1. GeK3NiSr (space group P4/nmm): r²SCAN calculated electronic band gap 0.00 eV
2. sulvanite-type Cu3Se4V, on the lattice of Cu3NbSe4: PBEsol hole effective mass mh* harmonically averaged over directions 0.580 m_e
3. 3C-SiC (space group F-43m), +1.5% uniaxial strain along [111]: PBEsol volume 10.5 Å3/atom [lab value: unstrained SiC (F-43m): volume = 10.35 Å³/atom (diffraction)]
4. AsFeNb (space group Pnma): PBE ρ_calc 8.80 g cm⁻³, signed distance to the hull of all other phases (positive above) 37 meV atom⁻¹, cohesive energy of the solid 5.44 eV per atom, N(EF) 0.34 per eV per atom
5. CsF4Ti (space group Pmma): r²SCAN+rVV10 ρ_calc 4.21 g cm⁻³, signed distance to the hull of all other phases (positive above) -32 meV atom⁻¹, cohesive energy of the solid 5.11 eV per atom
6. MgMnMo2N4 (space group P-3m1), (11-20) surface plane, 5.7 Å film: PBEsol work function φ 4.14 eV
7. B1 PbTe: PBE volume 35.2 Å3/atom [lab value: volume = 33.61 Å³/atom (298 K, diffraction)]
8. NaVF6 (space group P312): r²SCAN ion-clamped dielectric constant 2.26, lowest optical phonon frequency ω_opt(Γ) 70 cm-1, wavenumber of the highest vibrational mode at the Brillouin zone center with TO–LO splitting 769 cm-1